Q: What does DFT-r2SCAN give for Sc3PbN [#221]?
A: The shear modulus of elasticity is 76 GPa and the elastic modulus (E) is 187 GPa.

Task: estimate the DFT-HSE06 result for Ni7Mn8O24 [P-3].
Answer: maximum on-site magnetic moment 2.57 μ_B, magnetisation μ0M 0.25 T and lowest energy among non-FM spin configurations, referenced to FM -68 meV per magnetic atom

Task: estimate the DFT-r2SCAN result for Cu3Mo2O8(OH)2 [#2].
Answer: spacing between the uppermost valence band and the next one of like spin 0.00 eV

Task: estimate the DFT-HSE06 result for FrIrGe [#129].
Answer: calculated energy gap 0.00 eV

Task: estimate the DFT-HSE06 result for PaVO5 [C2/c].
Answer: calculated minimum direct band gap 4.47 eV, calculated energy gap including spin-orbit interaction 4.29 eV and calculated minimum direct band gap with spin-orbit coupling 4.33 eV

Task: estimate the DFT-r2SCAN result for YAg2Ga2 [#139].
Answer: bulk modulus B 91 GPa

Task: estimate the DFT-r2SCAN result for Sr2Ag(AsO4)2 [C2/m].
Answer: CBM effective mass 3.60 m_e

Q: What does DFT-r2SCAN give for Ca2(BO3)Cl [#14]?
A: The electron Fröhlich coupling constant is 2.40, the e⁻ polaron binding energy is 139 meV, the conduction-band polaron mass is 0.81 m_e, the hole Fröhlich coupling constant is 8.30 and the average LO phonon energy is 56 meV.

Q: What does r2SCAN with HSE06 band edges give for O vacancy in SrGeO3 [Pm-3m] (in the growth that favours it most) (remark: further charges may be stable; The perfect crystal gains by a distortion that a defect or a carrier set off in another calculation, so it is probably unstable at 0 K, and these numbers are for the undistorted form)?
A: The charge-state +2 formation energy (EF at the VB maximum) is -3.36 eV, the charge-state +1 formation energy (EF at the VB maximum) is -1.38 eV and the charge-state 0 formation energy (EF at the VB maximum) is 0.63 eV.

Task: estimate the DFT-r2SCAN result for Nb6WSn [#200].
Answer: density of states at the Fermi level with spin-orbit coupling 0.60 per eV per atom

Task: estimate the DFT-r2SCAN result for WGe2(001) [#139] (Ge termination above W).
Answer: outward displacement of the outermost Ge atoms relative to the slab centre 0.04 Å

Q: What does PET-MAD-S 1.6 (machine-learned potential) give for Zr4PtIn2Ga [#107]?
A: The bulk modulus B is 98 GPa.

Q: What does DFT-PBEsol give for U2OsC2 [#139] (+3.6% biaxial strain parallel to (001), zero out-of-plane strain)?
A: The lowest ω_opt(Γ) (< 0 if imaginary) is 86.38 cm⁻¹.

Task: estimate the DFT-r2SCAN result for Zr2TiO6 [#136].
Answer: electronic dielectric constant 5.34, vibrational part of the static dielectric constant 73.0, RI 2.31, birefringence Δn 0.138, R (below Eg) 0.157 and electronic polarisability 15.3 Å³ per formula unit

Q: What does DFT-HSE06 give for Li4RuIrO6 [#5]?
A: The calculated energy gap is 1.06 eV.

Q: What does r2SCAN with HSE06 band edges give for an Er-site vacancy in NaErS2 [#166] (remark: further charges may be stable)?
A: The non-4f unpaired-electron count for net charge +3 is 0.00, the non-4f unpaired-electron count for net charge +1 is 0.00, the non-4f unpaired-electron count for net charge -2 is 1 and the non-4f unpaired-electron count for net charge -3 is 0.00.

Q: What does HSE06 with spin–orbit coupling give for Sr4SbNTe [#63]?
A: The undoped electrical conductivity over relaxation time at 600 K is 8.2e-05 ×10¹⁸ per Ω m s and the undoped electrical conductivity over relaxation time at 900 K is 0.0054 ×10¹⁸ per Ω m s.

Q: What does r2SCAN+rVV10 give for ordered InAs0.75P0.25 [#25] (at 300 kelvin)?
A: The frequency at which the normalised accumulated lattice thermal conductivity reaches 50% is 34 cm⁻¹ and the frequency at which the normalised accumulated lattice thermal conductivity reaches 90% is 64 cm⁻¹.

Task: estimate the r2SCAN+rVV10 result for a-Zn0.55Si0.3Ga0.15O1.38 (remark: a learned potential made the glass).
Answer: harmonic specific heat at 100 K 0.245 J/(g K), harmonic specific heat at 150 K 0.351 J/(g K), harmonic specific heat at 200 K 0.435 J/(g K), harmonic specific heat at 250 K 0.499 J/(g K), harmonic specific heat at room temperature 0.550 J/(g K) and harmonic specific heat at 400 K 0.620 J/(g K)

Task: estimate the DFT-r2SCAN result for Fe2Al [#63] (remark: metallic, and in good metals electrons carry most of the heat).
Answer: K/G 2.78, P-wave velocity VP 5.90 km/s, speed of sound (transverse waves) 2.91 km/s, average speed of sound 3.27 km/s, Debye temperature 420 K and minimum lattice thermal conductivity 1.2 W/(m·K)

Task: estimate the DFT-r2SCAN result for elpasolite Cs2KAlF6.
Answer: calculated energy gap 7.97 eV

Task: estimate the r2SCAN+rVV10 result for Ba12Pd5Pt [#12].
Answer: Ba–Pt nearest-neighbor distance 3.11 Å and Ba–Pd nearest-neighbor distance 3.15 Å

Q: What does N12 give for tetragonal YC2 [#139] (-2% [110] uniaxial strain)?
A: The cell volume per atom is 13.2 A^3/atom.
Experiment gives unstrained YC2 (I4/mmm) a volume of 13.95 Å³/atom (diffraction).

Q: What does DFT-r2SCAN give for Ru2MoAl [#123]?
A: The reflectivity for light of wavelength 450 nm is 55 %, the reflectivity for light of wavelength 550 nm is 56 %, the reflectivity for light of wavelength 633 nm is 57 % and the reflectivity for light of wavelength 650 nm is 57 %.